r2SCAN+rVV10 run on Ni(N2H4)3(NO3)2 (P-3c1) finished: volume per atom = 8 Å3/atom; vs experiment: volume 7.96 Å³/atom (150 K, diffraction)
hybrid DFT (HSE06) run on tetragonal SnLi2MgSe4 (I-4) finished: volume per atom = 26 Å3/atom
DFT (r2SCAN) run on tetragonal ordered Sr0.5Ca0.5ZrO3 (P4/mmm) finished: volume per atom = 14 Å3/atom
BEEF-vdW run on orthorhombic In2AlN2P (Imm2) finished: volume per atom = 17 Å3/atom